First-principles data

Calculations on CaRh2Ge2 (I4/mmm) with PET-OMAD-S (machine-learned potential) yield an elastic stiffness coefficient c44 of 49.44 GPa, a ν_H of 0.293, a longitudinal sound speed in the polycrystalline material of 4.916 km/s, a shear sound speed (polycrystalline) of 2.661 km/s and a Θ_D (elastic) of 340.7 K.
With PET-OMat-S (machine-learned potential), we obtain for NbTiCN (I41md, no. 109) an elastic stiffness coefficient c44 of 142.7 GPa, a ν_H of 0.246, a longitudinal sound speed in the polycrystalline material of 8.665 km/s, a shear sound speed (polycrystalline) of 5.028 km/s and a Θ_D (elastic) of 755.4 K. As measured, NbTiCN (alloy, Fm-3m) has a Poisson's ratio of 0.22 (sound velocity).
With PET-MAD-S 1.6 (machine-learned potential), we obtain for Al4P3N (R3m, no. 160) an elastic stiffness coefficient c44 of 50.06 GPa, a ν_H of 0.275, a calculated Vickers hardness (empirical relation) of 7.690 GPa, a longitudinal sound speed in the polycrystalline material of 8.106 km/s, a shear sound speed (polycrystalline) of 4.513 km/s and a Θ_D (elastic) of 572.6 K.
With PET-MAD-S 1.6+D3(BJ) (machine-learned potential), we obtain for B2NP (P-4m2, no. 115) an elastic stiffness coefficient c44 of 244.4 GPa, a ν_H of 0.165, a calculated Vickers hardness (empirical relation) of 31.12 GPa, a longitudinal sound speed in the polycrystalline material of 12.59 km/s, a shear sound speed (polycrystalline) of 7.973 km/s and a Θ_D (elastic) of 1278 K.
Calculations on PdPt4Ni3 (P4mm) with EAM (force field) yield an elastic stiffness coefficient c44 of 90.24 GPa, a ν_H of 0.371, a longitudinal sound speed in the polycrystalline material of 4.291 km/s, a shear sound speed (polycrystalline) of 1.945 km/s and a Θ_D (elastic) of 275.6 K.
With PET-MAD-S 1.6 (machine-learned potential), we obtain for GaAl2P2As (I-4m2, no. 119) an elastic stiffness coefficient c44 of 59.16 GPa, a ν_H of 0.246, a calculated Vickers hardness (empirical relation) of 6.867 GPa, a longitudinal sound speed in the polycrystalline material of 6.297 km/s, a shear sound speed (polycrystalline) of 3.656 km/s and a Θ_D (elastic) of 436.5 K.
Calculations on Ga2NP (R3m, no. 160) with PET-OMAD-S (machine-learned potential) yield an elastic stiffness coefficient c44 of 53.11 GPa, a ν_H of 0.279, a calculated Vickers hardness (empirical relation) of 8.469 GPa, a longitudinal sound speed in the polycrystalline material of 6.087 km/s, a shear sound speed (polycrystalline) of 3.368 km/s and a Θ_D (elastic) of 448.2 K.
With DFT (LDA), we obtain for rhenium (Fm-3m, no. 225) (remark: doubtful) an elastic stiffness coefficient c44 of 247.1 GPa.
Calculations on MoTiSi (P3m1, no. 156) with DFT (PBEsol) yield an elastic stiffness coefficient c44 of 48.63 GPa, a Drude plasma energy ħω_p averaged over directions of 3.827 eV, an intraband plasma energy for polarisation parallel to the basal plane of 3.809 eV, an unscreened plasma frequency along c of 3.862 eV, an orientation-averaged ρλ product of 14.46 10⁻¹⁶ Ω m² and a resistivity–mean free path product in the basal plane of 12.85 10⁻¹⁶ Ω m².
With MACE-MPA-0 (machine-learned potential), we obtain for TaNbRu2 (P4/mmm) an elastic stiffness coefficient c44 of 42.49 GPa, a ν_H of 0.354, a longitudinal sound speed in the polycrystalline material of 4.873 km/s, a shear sound speed (polycrystalline) of 2.317 km/s and a Θ_D (elastic) of 306.4 K.
With DFT (PBEsol), we obtain for YAg2In (Fm-3m) an elastic stiffness coefficient c44 of 47.62 GPa, a ν_H of 0.356, a longitudinal sound speed in the polycrystalline material of 3.864 km/s, a shear sound speed (polycrystalline) of 1.825 km/s and a Θ_D (elastic) of 224.0 K.
With DFT (PBE), we obtain for titanium(IV) carbide (Fm-3m, no. 225) (constrained to the ZrC lattice) an elastic stiffness coefficient c44 of 125.5 GPa, a ν_H of 0.121, a longitudinal sound speed in the polycrystalline material of 6.811 km/s, a shear sound speed (polycrystalline) of 4.473 km/s and a Θ_D (elastic) of 620.5 K. In the lab, unstrained TiC (face centered cubic, Fm-3m) shows a Poisson's ratio of 0.19.
With DFT (PBEsol), we obtain for L12 scandium trialuminide (Pm-3m, no. 221) (at a pressure of 5 GPa) an elastic stiffness coefficient c44 of 90.54 GPa, a ν_H of 0.195, a longitudinal sound speed in the polycrystalline material of 8.334 km/s, a shear sound speed (polycrystalline) of 5.133 km/s and a Θ_D (elastic) of 668.0 K. Experiment gives ScAl3 (Pm-3m) at ambient pressure a Poisson's ratio of 0.201.
With DFT (PBE), we obtain for K (Im-3m) (at 4 GPa) an elastic stiffness coefficient c44 of 5.58 GPa and a ν_H of 0.418. In experiments on K (Im-3m) at ambient pressure, the C44 is 1.88 GPa (single crystal). In experiments on K (bcc, Im-3m) at ambient pressure, the Poisson's ratio is 0.35.
Calculations on HfZr2NbN4 (I-4m2) with SevenNet-l3i5 (machine-learned potential) yield an elastic stiffness coefficient c44 of 79.05 GPa, a ν_H of 0.320, a longitudinal sound speed in the polycrystalline material of 6.755 km/s, a shear sound speed (polycrystalline) of 3.478 km/s and a Θ_D (elastic) of 509.3 K.
Calculations on rutile osmium(IV) oxide with PET-OMAD-S (machine-learned potential) yield an elastic stiffness coefficient c44 of 90.65 GPa and a ν_H of 0.369.
Calculations on Heusler ScNi2Sn (Fm-3m) with DFT (PBEsol) yield an elastic stiffness coefficient c44 of 80.81 GPa, a ν_H of 0.323, a longitudinal sound speed in the polycrystalline material of 5.281 km/s, a shear sound speed (polycrystalline) of 2.699 km/s and a Θ_D (elastic) of 367.2 K.
With rigid-ion Morse (force field), we obtain for TiCu2MgO4 (P-6m2, no. 187) an elastic stiffness coefficient c44 of 80.22 GPa.
Calculations on metallic silver (Fm-3m, no. 225) with DFT (PBEsol) yield an elastic stiffness coefficient c44 of 53.19 GPa, a Drude plasma energy ħω_p averaged over directions of 9.197 eV, an orientation-averaged ρλ product of 8.369 10⁻¹⁶ Ω m², a ν_H of 0.367, a longitudinal sound speed in the polycrystalline material of 3.928 km/s and a shear sound speed (polycrystalline) of 1.800 km/s. Experimentally, it has a C44 of 46 GPa (single crystal, 300 K), a plasma energy of 9.1 eV (Drude, interband term separate), a Poisson's ratio of 0.37 (polycrystal, 295 K), a longitudinal speed of sound of 3704 m/s (isotropic, derived from tabulated elastic moduli) and a transverse speed of sound of 1690 m/s (fcc).
With SevenNet-0 (machine-learned potential), we obtain for NiAs-type NiTe (P63/mmc) an elastic stiffness coefficient c44 of 5.63 GPa, a ν_H of 0.449, a longitudinal sound speed in the polycrystalline material of 3.894 km/s, a shear sound speed (polycrystalline) of 1.183 km/s and a Θ_D (elastic) of 151.8 K.
With DFT (PBEsol), we obtain for Zn2HgS2Te (P3m1, no. 156) an elastic stiffness coefficient c44 of 19.56 GPa, a ν_H of 0.337, a longitudinal sound speed in the polycrystalline material of 3.855 km/s, a shear sound speed (polycrystalline) of 1.914 km/s and a Θ_D (elastic) of 221.2 K.
With DFT (LDA), we obtain for AlRu2W (Fm-3m, no. 225) an elastic stiffness coefficient c44 of 129.4 GPa and a ν_H of 0.403.
With PET-OMAD-S (machine-learned potential), we obtain for lithium nitrate (R-3c, no. 167) an elastic stiffness coefficient c44 of 21.97 GPa, a ν_H of 0.205, a longitudinal sound speed in the polycrystalline material of 5.939 km/s, a shear sound speed (polycrystalline) of 3.618 km/s and a Θ_D (elastic) of 562.5 K.
Calculations on rock-salt SrTe (Fm-3m) with DFT (PBEsol) yield an elastic stiffness coefficient c44 of 14.87 GPa, a ν_H of 0.245, a longitudinal sound speed in the polycrystalline material of 3.621 km/s, a shear sound speed (polycrystalline) of 2.103 km/s and a Θ_D (elastic) of 210.3 K.
Calculations on AlB2N2P (P3m1, no. 156) ((0001) in-plane biaxial strain of -1%) with DFT (PBEsol) yield an elastic stiffness coefficient c44 of 76.00 GPa, a total energy per atom referenced to zero strain of 2.923 meV atom⁻¹, an average in-plane stress (tensile positive) of -4.782 GPa, a ν_H of 0.286, a longitudinal sound speed in the polycrystalline material of 10.54 km/s and a shear sound speed (polycrystalline) of 5.773 km/s.
With PET-OMAD-S (machine-learned potential), we obtain for γ-molybdenum monocarbide (at a pressure of 5 GPa) an elastic stiffness coefficient c44 of 221.5 GPa, a ν_H of 0.236, a longitudinal sound speed in the polycrystalline material of 8.453 km/s, a shear sound speed (polycrystalline) of 4.971 km/s and a Θ_D (elastic) of 761.2 K. In the lab, MoC (hexagonal) at ambient pressure shows a Poisson's ratio of 0.204. In the lab, MoC (phase not stated) at ambient pressure shows a Debye temperature of 620 K.
Calculations on Hf3Zr2Se10 (P-3m1) with PBE+D3(BJ) yield an elastic stiffness coefficient c44 of 14.54 GPa and a ν_H of 0.204.
With PET-OMAD-S (machine-learned potential), we obtain for Pb2NH (R-3m, no. 166) an elastic stiffness coefficient c44 of 51.38 GPa, a ν_H of 0.169, a longitudinal sound speed in the polycrystalline material of 3.299 km/s, a shear sound speed (polycrystalline) of 2.083 km/s and a Θ_D (elastic) of 264.4 K.
Calculations on HfSiS (P4/nmm, no. 129) with PET-OMAD-S (machine-learned potential) yield an elastic stiffness coefficient c44 of 82.44 GPa, a ν_H of 0.237, a longitudinal sound speed in the polycrystalline material of 5.564 km/s, a shear sound speed (polycrystalline) of 3.265 km/s and a Θ_D (elastic) of 425.9 K.
With PET-OMAD-S (machine-learned potential), we obtain for alpha-elemental magnesium an elastic stiffness coefficient c44 of 18.28 GPa, a ν_H of 0.266, a longitudinal sound speed in the polycrystalline material of 5.853 km/s, a shear sound speed (polycrystalline) of 3.303 km/s and a Θ_D (elastic) of 388.0 K. As measured, Mg (P63/mmc) has a C44 of 16.4 GPa (hcp, single crystal, 300 K), a Poisson's ratio of 0.28 (hcp, 298 K), a longitudinal speed of sound of 5.74 km/s (ultrasonic), a transverse speed of sound of 3050 m/s, or 3.05 km/s (298 K, annealed) and a Debye temperature of 400 K (calorimetric, low-temperature limit).
With MACE-MPA-0 (machine-learned potential), we obtain for Al2Ru3Ti (P-3m1, no. 164) an elastic stiffness coefficient c44 of 128.8 GPa, a ν_H of 0.261, a longitudinal sound speed in the polycrystalline material of 6.718 km/s, a shear sound speed (polycrystalline) of 3.820 km/s and a Θ_D (elastic) of 524.7 K.
With PET-MAD-S 1.6+D3(BJ) (machine-learned potential), we obtain for Hf2SSe3 (P3m1, no. 156) an elastic stiffness coefficient c44 of 8.03 GPa.